First-principles data

We ran r2SCAN on the (101) surface of Ni2Ge (space group Pnma) (ending in Ge over Ni and 2 Ni) and found that its azimuthally averaged tensile surface stress is 2.8 N/m.
We ran evGW0 on Mg2Ge3O8 (space group C2/m) and found that its computed energy band gap is 6.6 eV.
When Ca6SbAs3 (space group Cmc21) is calculated with r2SCAN+rVV10 (remark: has imaginary modes; without LO-TO splitting), the ω_max(Γ) is 257 1/cm.
Measurements on unstrained Fe3Sn2 (R-3m) find a net moment of 1.18 μB/atom (roughly, at 5 K). When Fe₃Sn₂ (space group R3̄m) (ε_[0001] = +2%, uniaxial) is calculated with r2SCAN, the magnetic moment per atom is 1.4 μB per atom.
When CrPd₂Ag (space group P4/mmm) is calculated with r2SCAN, the resistivity–mean free path product along the worst axis is 13.1 ×10⁻¹⁶ Ω m².
When ordered SnI₁.₇₅Br₀.₂₅ (space group P3m1) is calculated with r2SCAN+rVV10, the main component Vzz of the EFG tensor at Br is -4.25 ×10²¹ V/m², the asymmetry parameter of the electric field gradient at Br is 0.00, the size of the Br NMR quadrupolar coupling CQ is 31.7 MHz and the highest nuclear quadrupole resonance frequency of bromine is 15.9 MHz.
When Cd5Te4Se (space group R3m) is calculated with r2SCAN+rVV10, the magnetic moment per atom is 0.0 μB per atom.
We ran r2SCAN+U on Na₂AgNiO₄ (space group P2/m) and found that its magnetic moment per atom is 0.1 μB per atom.
When YCu₂Al₃ (space group P6/mmm) (+3% shear deformation between [0001] and [112̄0]) is calculated with WC, the DOS near EF (about ±0.2 eV) is 0.269 states/eV per atom.
When ZrNiC (space group P6̄2m) is calculated with r2SCAN (remark: metallic, and in good metals electrons carry most of the heat), the K/μ is 2.54, the longitudinal sound velocity is 6.77 km/s, the vt is 3.44 km/s, the average sound speed v_avg is 3.86 km/s, the Debye temperature θD is 510 K and the κ_min is 1.5 W/m·K.
When copper aluminium diselenide (space group Pm) (P = 0.5 GPa) is calculated with vdW-DF2 (remark: without LO-TO splitting), the ω_max(Γ) is 338 1/cm.
We ran r2SCAN on K₃IrF₇ (space group Cm) and found that its distance to the convex hull is 49 meV per atom, its energy of cohesion is 3.91 eV per atom, its calculated density is 3.98 g/cm³, its formation energy with SOC is -2.486 eV per atom and its spin-orbit-corrected cohesive energy E_coh is 3.86 eV per atom.
When NH4InBr3 (space group P-1) is calculated with r2SCAN+rVV10, the average volume per atom is 21 Å³/atom.
Experiment gives GeO2 (P42/mnm) a volume of 9.21 Å³/atom (diffraction). We ran r2SCAN on germania (space group Fddd) and found that its average volume per atom is 16 Å³/atom.
We ran r2SCAN on Pd substituting for Pt (next to 8 Pt and 4 V) in V2Pt3 (space group I4/mmm) (1 in 15) and found that its DOS near EF (about ±0.4 eV) is 0.760 states/eV per atom.
We ran r2SCAN+rVV10 on C32H30S2 (space group P-1) and found that its computed Eg^dir is 2.20 eV.
We ran r2SCAN+rVV10 on Sr₄P₂O (space group Cmce) and found that its electron DOS effective mass is 0.41 m_0, its Nc at 300 K is 6.5e+18 cm^-3, its energy distance from the lowest conduction band to the next is 0.57 eV, its hole mass is 1.4 m_0, its density of states effective mass of holes is 2.7 m_0 and its valence band effective density of states Nv at 300 K is 1.1e+20 cm^-3.
We ran vdW-DF2 on Mn substituting for Ca in Ca2Ga2O5 (space group Ima2) (1 in 8) and found that its computed largest Eg near the Fermi energy is 1.171 eV and its computed occupied-unoccupied gap is 1.171 eV.
When Cd₃Hg₃S₄Se₂ (space group P3m1) is calculated with PET-OMAD-S+D3(BJ) (machine-learned potential), the wavenumber of the lowest-lying optical phonon at the Brillouin zone centre (negative if imaginary) is 15.93 1/cm.
We ran r2SCAN on ZrMoN (space group P4/nmm) (ε_[110] = -1%, uniaxial) and found that its DOS near EF (about ±0.2 eV) is 0.398 states/eV per atom, its Drude ħω_p (rms average over x, y and z) is 4.971 eV, its ρ × λ (directional average) is 12.26 10⁻¹⁶ Ω m², its strain-induced change in total energy is 1.739 meV per atom and its uniaxial stress σ (positive in tension) is -4.252 GPa.
When Pd3Ag2Sb2 (space group R-3m) is calculated with r2SCAN, the hyperbolic bandwidth is 0.00 eV and the average interband contribution to Im(ε) in the 800–2500 nm range is 27.
When a (001) film of CoNi2 (about 10 Å thick, with Pt for the outermost Ni) is calculated with HSE03, the computed energy band gap is 0.0 eV.
When Cr3Se8 (space group R-3) is calculated with r2SCAN, the magnetic moment per atom is 0.7 μB per atom.
We ran r2SCAN on La₆Ti₂O₅S₈ (space group P2₁/m) and found that its calculated density is 5.02 g/cm³.
We ran r2SCANh on U3Si (space group I4/mcm) (remark: in its own antiferromagnetic order) and found that its magnetic moment per atom is 0.0 μB per atom.
We ran r2SCAN+SOC on C₁₀H₁₂Ag₂N₂O₆S₈ (space group P2₁/c) and found that its spin splitting of the valence band is 0.00 meV, its linear spin-splitting coefficient for holes is 0.00 eV Å, its magnitude of the conduction-band spin splitting is 0.00 meV and its conduction-band spin-splitting coefficient α is 0.00 eV Å.
We ran PBEsol on Pt₅Pd₂Zn (space group I4/mmm) (under biaxial strain of -1.2% in the (100) plane) and found that its average volume per atom is 15 Å³/atom.
We ran r2SCAN on the (21-34) surface of Sr3Al2O6 (space group R32) (remark: may be polar) and found that its E_surf is 1.2 J m-2.
We ran r2SCAN on Ba₈Pd₄Pt (space group R3̄m) and found that its magnetic moment per atom is 0.0 μB per atom.
When C₉H₁₀ClNO (space group P1̄) is calculated with r2SCAN+rVV10, the second-order elastic constant C45 is 2.9 GPa, the second-order elastic constant C46 is -2.5 GPa and the second-order elastic constant C56 is -1.3 GPa.
When HfCl₂F₂ (space group P2/c) is calculated with r2SCAN+rVV10, the computed Eg^dir is 5.04 eV and the computed energy gap including spin-orbit interaction is 5.01 eV.
We ran r2SCAN on La2PdO4 (space group P4/ncc) and found that its main component Vzz of the EFG tensor at La is -24.1 ×10²¹ V/m², its asymmetry parameter of the electric field gradient at La is 0.79, its size of the La NMR quadrupolar coupling CQ is 120 MHz, its highest nuclear quadrupole resonance frequency of lanthanum is 24.1 MHz, its main component Vzz of the EFG tensor at O is 9.60 ×10²¹ V/m² and its asymmetry parameter of the electric field gradient at O is 0.09.